{"compound": "delafossite ScCuO2", "space_group": "R-3m", "measured": "optical gap = 3.88 eV (3-layer polytype, powder, UV-vis absorption spectra)", "method": "DFT-r2SCAN", "computed minimum direct band gap [eV]": 2.514}
{"compound": "SrAgBrCl2", "space_group": "P21/m, No. 11", "method": "r²SCAN+rVV10 shifted to the HSE06 gap", "lowest photon energy with direct absorption coefficient α_dir ≥ 1 μm⁻¹ [eV]": 4.32, "computed blueshift of the absorption onset from the bandgap [eV]": 0.08, "lowest photon energy with direct absorption coefficient α_dir ≥ 10 μm⁻¹ [eV]": 4.87, "absorption coefficient at 589 nm from direct transitions [per μm]": 0.00, "ideal solar conversion efficiency of a 0.5 micron thick PV cell without phonon-assisted absorption [%]": 0.0}
{"compound": "Fe2CuAl2Ga", "space_group": "I4/mmm, No. 139", "method": "MVS", "remark": "doubtful", "spin polarisation near the Fermi level [%]": -64.68}
{"compound": "PbAl2O4 (lead aluminate)", "space_group": "Ama2, No. 40", "measured": "volume = 14.14 Å³/atom (diffraction)", "method": "DFT-r2SCAN", "V/N [Å³/atom]": 14.2}
{"compound": "Ta4Mo3Mn", "space_group": "P4/mmm, No. 123", "method": "DFT-r2SCAN", "reflectivity at 450 nm [%]": 52, "reflectivity at 550 nm [%]": 53, "reflectivity at 633 nm [%]": 53, "reflectivity at 650 nm [%]": 54}
{"compound": "AlGaN (Al fraction 0.1875)–GaN heterointerface on a (0001) ZnO substrate", "method": "HSE06 with spin–orbit coupling", "conduction band discontinuity ΔEc (positive if higher in the second layer) [eV]": -0.212, "computed bandgap of the first layer [eV]": 3.342, "computed bandgap of the second layer [eV]": 3.036}
{"compound": "Pd5Bi2Sb2", "space_group": "C2/m, No. 12", "method": "DFT-r2SCAN", "reflectivity at 450 nm [%]": 56, "reflectivity at 550 nm [%]": 60, "reflectivity at 633 nm [%]": 63, "reflectivity at 650 nm [%]": 63}
{"compound": "Pr5Si2O8(SeO3)3F", "space_group": "P-1, No. 2", "system": "point defect Mg_{Pr}, most favourable growth environment for this defect, position 2i, (x, y, z) = (0.31, 0.92, 0.14)", "method": "r²SCAN with HSE06 band edges", "defect formation energy at mid-gap [eV]": 0.84}